Fdd2 Au2O3(100) on Imma Zn2SnO4(001) [spinel (100)]
functional: r²SCAN+rVV10 with HSE06 band edges
valence-band edge of Au₂O₃ above that of Zn₂SnO₄: -0.401 eV
conduction-band edge of Au₂O₃ above that of Zn₂SnO₄: -0.716 eV

monoclinic TiSnSe₃ (P2₁/m, monoclinic)
functional: r²SCAN+rVV10
real permittivity ε′ at 633 nm: 6.3
imaginary part of the dielectric function at 633 nm: 7.2

orthorhombic La₃Mg₂Ga₉ (Immm, orthorhombic)
functional: r²SCAN
Ga 4p orbital occupancy per atom: 2.2
gallium 4p band centre (filled states only, Fermi level at zero): -3.05 eV

rhombohedral LiScSn₂O₆ (R3, rhombohedral)
functional: HSE06
calculated direct band gap: 4.459 eV

tetragonal Ba₃In₂O₆ (I4/mmm, tetragonal), element: O
functional: r²SCAN, harmonic
1D u_rms(O) at 298 K (r2SCAN): 0.117 angstrom

monoclinic Cu₄O (C2/c, monoclinic)
functional: r²SCAN
mass density: 8.08 g/cc
E_hull (compound itself excluded from the hull): 38 meV atom⁻¹
cohesive energy Ec: 3.95 eV atom⁻¹
density of states at the Fermi level: 0.26 per eV per atom

tetragonal MnRh₂Ga₄ (P4/mmm, tetragonal)
functional: SevenNet-l3i5 (machine-learned potential)
V/N: 15 Å³/atom

chalcopyrite BeSiP₂, Al_Be
functional: r²SCAN with HSE06 band edges
transition level ε(+1/0) measured from the VBM: 1.82 eV
transition level ε(+1/0) measured down from the CBM: 0.05 eV

trigonal FeCoGa (P3m1, trigonal)
functional: PET-OMat-S (machine-learned potential)
single-crystal elastic constant C44: 66.89 GPa
Poisson's ratio (Voigt–Reuss–Hill average): 0.304
vL (polycrystal): 5.515 km/s
speed of sound (shear waves, polycrystal): 2.929 km/s
Debye characteristic temperature from elastic data: 428.1 K

monoclinic ZrSnSe₄ (P2₁/m, monoclinic)
functional: rVV10
calculated largest energy gap near the Fermi level: 0.240 eV
calculated E_gap (HOMO-LUMO): 0.240 eV

C12H8Cl2N4Ni (Fdd2)
functional: r²SCAN+rVV10
elastic tensor component C11: 26.2 GPa
elastic tensor component C12: 14.9 GPa
elastic tensor component C13: 4.4 GPa
elastic tensor component C22: 45.7 GPa
elastic tensor component C23: 7.8 GPa
elastic tensor component C33: 36.0 GPa

rhombohedral LiTbSe₂ (R3̄m, rhombohedral), self-localized hole
functional: r²SCAN
remark: no self-trapped carrier was found
stabilisation energy of the self-trapped state: 0.00 eV

rhombohedral Ca₃GeN₃ (R3̄, rhombohedral)
functional: r²SCAN
electric field gradient Vzz at Ca: 3.65 ×10²¹ V/m²
asymmetry parameter η of the Ca EFG tensor: 0.74
magnitude of the Ca quadrupole coupling constant: 3.60 MHz
max. NQR freq. (Ca): 0.727 MHz
electric field gradient Vzz at Ge: -2.13 ×10²¹ V/m²
asymmetry parameter η of the Ge EFG tensor: 0.00

orthorhombic ordered TiGe₀.₂₅Si₁.₇₅ (I2₁2₁2₁, orthorhombic)
functional: r²SCAN
Drude plasma frequency in the a direction: 5.0 eV
ωp (E ∥ b): 4.6 eV
c-axis plasma frequency: 4.9 eV

triclinic C₈H₆BrCl₃O (P1̄, triclinic)
functional: HSE06
calculated Eg: 4.7 eV

monoclinic InAsS (P2₁/m, monoclinic)
functional: r²SCAN
V/N: 22 Å³/atom

ferroelectric orthorhombic HfO₂, Si_Hf–La_Hf complex
functional: HSE06
pair binding energy for EF = Ev + Eg/2 (positive if bound): 0.71 eV
pair binding energy for neutral defects (positive if bound): 1.05 eV

triclinic LaAl₂B₂₈ (P1, triclinic)
functional: r²SCAN
formation enthalpy: -0.2 eV atom⁻¹

orthorhombic Ca₆ZnGa₅ (Cmmm, orthorhombic)
functional: r²SCAN
width of the energy range where the principal components of Re ε differ in sign: 0.00 eV
interband ε2 averaged over 800–2500 nm: 14

SnGe7 (P3m1)
functional: r²SCAN
length of lattice vector a: 4.086 angstrom
lattice parameter c: 13.45 angstrom
mass density: 5.354 g/cc
average nearest-neighbor distance: 2.484 angstrom

Fe2InO4 (P2/c)
functional: r²SCAN
energy above the convex hull: 42 meV atom⁻¹
cohesive energy Ec: 4.94 eV atom⁻¹
mass density: 5.85 g/cc

tetragonal CsYIr₄Ge₄ (P4/mmm, tetragonal)
functional: r²SCAN+rVV10
V/N: 21 Å³/atom

monoclinic ZrTi₂O₆ (C2/m, monoclinic), (1 1 2̄) face
functional: r²SCAN
remark: perhaps lowered by a distortion
surface energy σ: 1.0 J m-2

tetragonal BaPdPtSn₂ (P4/nmm, tetragonal)
functional: r²SCAN
electric field gradient Vzz at Ba: 2.33 ×10²¹ V/m²
asymmetry parameter η of the Ba EFG tensor: 0.00
magnitude of the Ba quadrupole coupling constant: 13.3 MHz
max. NQR freq. (Ba): 6.65 MHz
electric field gradient Vzz at Pd: 7.55 ×10²¹ V/m²
asymmetry parameter η of the Pd EFG tensor: 0.00

Sr3LaSi8 (P-4m2)
functional: r²SCAN
modulus of rigidity: 45 GPa
Young's modulus: 110 GPa

tantalum titanium oxide glass (Ti/(Ta+Ti) = 0.18)
functional: r²SCAN+rVV10
remark: a learned potential made the glass
isochoric specific heat capacity from harmonic phonons at 100 K: 0.136 J g⁻¹ K⁻¹
isochoric specific heat capacity from harmonic phonons at 150 K: 0.200 J g⁻¹ K⁻¹
isochoric specific heat capacity from harmonic phonons at 200 K: 0.251 J g⁻¹ K⁻¹
isochoric specific heat capacity from harmonic phonons at 250 K: 0.289 J g⁻¹ K⁻¹
isochoric specific heat capacity from harmonic phonons at 300 K: 0.319 J g⁻¹ K⁻¹
isochoric specific heat capacity from harmonic phonons at 400 K: 0.358 J g⁻¹ K⁻¹

stannite Cu₂MgSnSe₄
functional: r²SCAN
average Bader charge of Cu: 0.42 e
average Bader charge of Mg: 1.64 e
average Bader charge of Sn: 1.22 e
average Bader charge of Se: -0.93 e

monoclinic Cu₂CdSiTeSe₃ (Cm, monoclinic), at 300 kelvin
functional: r²SCAN
heat-carrier mean free path (median): 150 nm
median group velocity vg of the heat carriers: 2.0 km/s
thermal-conductivity-weighted median phonon lifetime: 53 ps

monoclinic Ca₂Fe₂Si₂N (C2/m, monoclinic)
functional: r²SCAN
formation enthalpy: -0.6 eV atom⁻¹

MnNp2N3 (Immm)
functional: r²SCAN
interband contribution to ε2 at 3 eV: 9.0
interband contribution to ε2 at 5 eV: 9.3

MgNiP2O7 (P-1)
functional: r²SCAN+U shifted to the HSE06 gap
principal refractive index at 589 nm (axis inclined 26° to c): 1.66
real part of the refractive index at 589 nm with the electric field 44° off the b axis: 1.68
refractive index at 589 nm for light polarized at 32° to a: 1.69

BeO (F-43m)
functional: WC
calculated Eg: 6.7 eV
expt.: BeO (wurtzite, P63mc): band gap = 10.6 eV